Task: estimate the r²SCAN result for orthorhombic Co2Y2SiC (Immm).
Answer: distance between the nearest cobalt and carbon atoms 1.77 angstrom, distance between the nearest cobalt and silicon atoms 2.28 angstrom and distance between the nearest yttrium and carbon atoms 2.51 angstrom

Task: estimate the r2SCAN+rVV10 result for a film of orthorhombic Fe3C(010) on SiC(110) [F-43m], fit 2 (remark: this method failed a lab check: work of separation).
Answer: interfacial work of separation 4.13 J m⁻²

Q: What does r2SCAN+rVV10 with HSE06 band edges give for Cmc21 Ge2ON2(110) on P63mc InN(10-10)?
A: The valence band step from InN to Ge2ON2 is -1.76 eV and the conduction band step from InN to Ge2ON2 is 2.01 eV.

Q: What does PBEsol give for trigonal Mg2Ba3 (P-3m1)?
A: The phonon-limited basal-plane resistivity at 300 K is 99.38 μΩ-cm, the c-axis electron-phonon resistivity at 300 K is 126.9 μΩ-cm, the λep is 0.669 and the electronic MFP λe (T = 300 K) is 2.437 nm.

Q: What does r²SCAN give for orthorhombic Al2GaPt2NiHf3 (Amm2)?
A: The N(EF) with SOC is 0.20 per eV per atom.

Task: estimate the r²SCAN result for cubic TlKCs2F6 (Fm-3m).
Answer: incompressibility 35 GPa

Task: estimate the r2SCAN+U result for orthorhombic Co2LaNaO5 (Pnma).
Answer: E_form -2.1 eV/atom

Task: estimate the r2SCAN with spin–orbit coupling result for hole carriers in CuPt-ordered AlGaAs2 (R3m).
Answer: peak thermoelectric power factor per relaxation time at 300 K for a thermopower magnitude of 100 μV/K or more 7.5 ×10¹⁰ W/(m K² s) and peak thermoelectric power factor per relaxation time at 600 K for a thermopower magnitude of 100 μV/K or more 32 ×10¹⁰ W/(m K² s)

Q: What does HSE06 give for trigonal HfZnCl6 (P-31c)?
A: The calculated bandgap is 5.1 eV.

Task: estimate the linear response in r2SCAN result for tetragonal Sc4GeS3 (I4/mmm).
Answer: λe-ph 0.33

Task: estimate the r²SCAN result for tetragonal Ga16Co3Y4 (P4/mmm).
Answer: mean atomic volume 17 Å³ per atom

Task: estimate the r²SCAN result for tetragonal Au2Ag7 (I4/mmm).
Answer: E_form 0.0 eV/atom

Q: What does optB88-vdW give for AuSiAs (R3m)?
A: The c13 is 29.31 GPa, the c33 is 276.7 GPa, the c44 is 13.15 GPa and the νH is 0.289.

Task: estimate the PET-OMat-S (machine-learned potential) result for tetragonal Sr4GeTeSe4 (I4/m).
Answer: lowest zone-center optical phonon frequency (negative if imaginary) -113.4 1/cm

Task: estimate the B3LYP result for orthorhombic ZnBaOS (Cmcm) (r²SCAN-relaxed geometry).
Answer: calculated bandgap 3.9 eV
Measurements on it find a band gap of 3.9 eV (powder, diffuse reflectance).

Q: What does r2SCAN+rVV10 give for orthorhombic Sr6PS4 (Cmcm)?
A: The strontium 4d density of states at the Fermi energy per eV per strontium atom is 0.037, the phosphorus 3p density of states at the Fermi energy per eV per phosphorus atom is 0.017 and the sulfur 3p density of states at the Fermi energy per eV per sulfur atom is 0.002.

Q: What does r²SCAN give for phosphorus on the silicon site next to magnesium on the silicon site in beta-Si3N4?
A: The binding energy of the complex (isolated defects minus complex) for Mg_{Si}[-] + P_{Si}[+] → (Mg_{Si}-P_{Si})[0] is 1.01 eV, the binding energy of the complex (isolated defects minus complex) for Mg_{Si}[2-] + P_{Si}[+] → (Mg_{Si}-P_{Si})[-] is 1.51 eV and the binding energy of the complex (isolated defects minus complex) for Mg_{Si}[2-] + P_{Si}[-] → (Mg_{Si}-P_{Si})[3-] is -0.37 eV.

Q: What does r²SCAN give for tetragonal Rh2Mg4Ca (P4_2/mnm)?
A: The (ρλ)_max (worst transport axis) is 17.5 ×10⁻¹⁶ Ω m².

Task: estimate the r2SCAN+rVV10 result for a film of rhombohedral PtCoO2(0001) on cubic MgIn2S4(100).
Answer: shortest interatomic distance across the interface 2.24 angstrom and interfacial dipole energy -0.65 eV

Q: What does PBEsol give for MgPt6Si (P4/mmm)?
A: The mean atomic volume is 15 Å³ per atom.

Task: estimate the r2SCAN+U result for Mg7NiSi4O16 (P-1).
Answer: pressure coefficient of the band gap dE_g/dP 13.3 meV/GPa, calculated hydrostatic deformation potential of the gap (dE_g/dlnV) -1.76 eV, calculated dE_g^dir/d ln V -2.72 eV, logarithmic derivative of the magnetic moment with respect to volume -0.01 and incompressibility K 132 GPa

Task: estimate the r2SCAN with spin–orbit coupling result for tetragonal Cd2GeSiP4 (I-4).
Answer: a-axis electrical conductivity per relaxation time σ/τ of the undoped material at 900 K 0.00040 ×10¹⁸ per Ω m s and intrinsic c-axis conductivity per unit relaxation time (σc/τ) at T = 900 K 0.00044 ×10¹⁸ per Ω m s

Task: estimate the r²SCAN result for Sc2AuZn2 (Cm).
Answer: Re εr at 633 nm wavelength -5.8 and ε″(633 nm) 15

Q: What does r²SCAN give for tetragonal Ag12Sr (I4/mmm) (remark: metallic, and in good metals electrons carry most of the heat)?
A: The B/G ratio is 3.62, the compressional wave velocity is 3.53 km/s, the transverse sound velocity is 1.58 km/s, the average sound velocity is 1.79 km/s, the θD is 198 K and the amorphous limit of the lattice thermal conductivity is 0.52 W/m-K.